DFT-r2SCAN predicts that orthorhombic Ni5LaSi2P (space group Cmcm, #63) has a volume of 13.7 A^3/atom. DFT-r2SCAN gives tetragonal Al4Au3 (space group I4/mmm, #139) a volume of 17.3 A^3/atom. r2SCAN+U predicts that FeTaO4 (space group Cmmm) has a volume of 11.2 A^3/atom. PET-MAD-S 1.6 (machine-learned potential) predicts that hcp Cd (space group P6_3/mmc, #194) has a volume of 22.3 A^3/atom. Experiment gives it a volume of 21.59 Å³/atom (diffraction). r2SCAN+rVV10 gives KIBr4 (space group I4/mcm) a volume of 35.7 A^3/atom. DFT-HSE06 gives tetragonal Ca5Sb2O2 (space group I4/mmm, #139) a volume of 23.9 A^3/atom. PET-OMAD-S (machine-learned potential) gives orthorhombic ordered Sr0.5Ca1.5ZnN2 (space group Amm2, #38) a volume of 16.4 A^3/atom. DFT-r2SCAN predicts that tetragonal NiNaF2 (space group P4/mmm, #123) has a volume of 11.8 A^3/atom. DFT-PBE predicts that MnP-type WP has a volume of 14.7 A^3/atom. Measurements on it find a volume of 14.39 Å³/atom (diffraction). DFT-HSE06 predicts that hexagonal SrH2 (space group P6_3/mmc, #194) has a volume of 13.8 A^3/atom. In experiments on SrH2 (Pnma), the volume is 14.93 Å³/atom (293 K, diffraction). r2SCAN+rVV10 gives BaInTeF (space group P4/nmm) a volume of 28.9 A^3/atom. DFT-r2SCAN predicts that orthorhombic SnBa3H2 (space group Cmcm, #63) has a volume of 32.9 A^3/atom. r2SCAN+rVV10 predicts that SiO(SO4) (space group C2/c) has a volume of 10.0 A^3/atom. DFT-PBEsol predicts that cubic AuTa3 (space group Fm-3m, #225) has a volume of 17.4 A^3/atom. Experimentally, AuTa3 (Pm-3n) has a volume of 17.78 Å³/atom (diffraction). DFT-r2SCAN gives orthorhombic ordered CsSe0.25S0.75 (space group Pmm2, #25) a volume of 44.5 A^3/atom. DFT-PBEsol gives rutile GeO2 (pressurized to 4 GPa) a volume of 9.3 A^3/atom. In the lab, GeO2 (P42/mnm) at ambient pressure shows a volume of 9.22 Å³/atom (diffraction). DFT-PBE gives α-alane (AlH3) (pressurized to 3 GPa) a volume of 8.0 A^3/atom. Experiment gives AlH3 (Pnnm) at ambient pressure a volume of 9.52 Å³/atom (293 K, diffraction). DFT-PBEsol predicts that hexagonal SnGaCa (space group P6_3/mmc, #194) has a volume of 24.8 A^3/atom. PET-OMAD-S (machine-learned potential) predicts that beta-HgS (space group F-43m) has a volume of 25.3 A^3/atom. Experimentally, it has a volume of 25.05 Å³/atom (diffraction). AM05 gives hexagonal Li2CGe (space group P6_3/mmc, #194) a volume of 12.7 A^3/atom. r2SCAN+rVV10 gives monoclinic CrMoO5P (space group C2/c, #15) a volume of 11.7 A^3/atom. DFT-r2SCAN gives Ruddlesden-Popper Ba2SnO4 (space group I4/mmm) a volume of 16.5 A^3/atom. Experimentally, it has a volume of 16.17 Å³/atom (diffraction). SevenNet-l3i5 (machine-learned potential) predicts that B2 ScMg (space group Pm-3m, #221) has a volume of 23.2 A^3/atom. DFT-r2SCAN predicts that tetragonal Pt4PaY (space group P4/mmm, #123) has a volume of 19.5 A^3/atom. DFT-PBE gives rock-salt PbSe (space group Fm-3m) (at 6 GPa) a volume of 27.1 A^3/atom. Experiment gives PbSe (Fm-3m) at ambient pressure a volume of 28.45 Å³/atom (120 K, diffraction). DFT (LDA) gives trigonal GaBP2 (space group P3m1, #156) (pressurized to 6 GPa) a volume of 14.6 A^3/atom. DFT-r2SCAN predicts that TiBe5 (space group P6/mmm) has a volume of 9.4 A^3/atom. DFT-r2SCAN predicts that orthorhombic Cu2CsI3 (space group Cmcm, #63) has a volume of 35.7 A^3/atom. When it is measured, the volume is 34.94 Å³/atom (diffraction). DFT-r2SCAN predicts that cubic OsFeTiGe (space group F-43m, #216) has a volume of 13.1 A^3/atom. DFT-PBEsol predicts that Li2PdO2 (space group Immm) (-2.25% uniaxial strain along [010]) has a volume of 10.1 A^3/atom. In experiments on unstrained Li2PdO2 (Immm), the volume is 10.41 Å³/atom (diffraction). r2SCAN+rVV10 predicts that orthorhombic Li2CN2 (space group Fdd2, #43) has a volume of 10.1 A^3/atom. In experiments on Li2CN2 (I4/mmm), the volume is 11.78 Å³/atom (diffraction). DFT-PBE gives 2H-AgCoO2 (space group P63/mmc) a volume of 11.3 A^3/atom.